According to hybrid DFT (HSE06), Ca₃CdZn₂N₂As₂ (Pm) has a computed smallest direct gap of 0.802 eV and a median energy of the optical transitions of 4.552 eV. At the hybrid DFT (HSE06) level, RbCdAsBr₃Cl₃ (P1) shows a computed smallest direct gap of 4.104 eV, a shear modulus (Hill average) of 5.23 GPa, a Young's modulus (Hill average) of 13.91 GPa, a Poisson's ratio (Hill average) of 0.330, a longitudinal speed of sound in a polycrystal of 2.486 km/s and a transverse speed of sound in a polycrystal of 1.253 km/s. According to DFT (PBEsol), the (1 0 0) face of CsCl₂ (I4/mmm) (slab thickness = 9.4 Å) has a computed smallest direct gap of 1.925 eV. At the DD-r²SCANH level, TaPtTl (F-43m) shows a computed smallest direct gap of 1.416 eV. According to hybrid DFT (HSE06), CoPS (Pmn2₁) (uniaxial strain ε = -2% along [100]) has a computed smallest direct gap of 1.695 eV, an energy relative to the unstrained cell of 4.272 meV/atom and a uniaxial stress, positive in tension of -5.116 GPa. According to hybrid DFT (HSE06), MgLa2HfO6 (R-3) has a computed smallest direct gap of 6.453 eV and a hole mass (harmonic mean over directions) of 1.054 m_e. According to DFT (LDA), BP (P-6m2) has a computed smallest direct gap of 0.671 eV. In experiments on BP (F-43m), the smallest direct gap is 4.25 eV (film, photo- and electroreflectance). According to hybrid DFT (HSE06), β-MoSi2 (P6222) (-0.5% uniaxial strain along [11-20]) has a computed smallest direct gap of 1.107 eV, a median energy of the optical transitions of 4.224 eV, an energy relative to the unstrained cell of 0.476 meV/atom and a uniaxial stress, positive in tension of -2.147 GPa. According to HSE06@PBE, ordered Hf₀.₅Zr₀.₅O₂ (P-4m2) (biaxially strained by -1.2% in the (001) plane) has a computed smallest direct gap of 6.493 eV. According to HISS, ordered AgZnAl₀.₅Ga₀.₅Se₃ (P1) has a computed smallest direct gap of 1.766 eV and a hole mass (harmonic mean over directions) of 0.818 m_e. At the hybrid DFT (HSE06) level, Cu₂HgGeTe₂SSe (Cm) (remark: doubtful) shows a computed smallest direct gap of 0.513 eV. At the DD-RSH-CAM level, ordered Cd₂BeS₀.₅Te₂.₅ (P3m1) shows a computed smallest direct gap of 1.622 eV.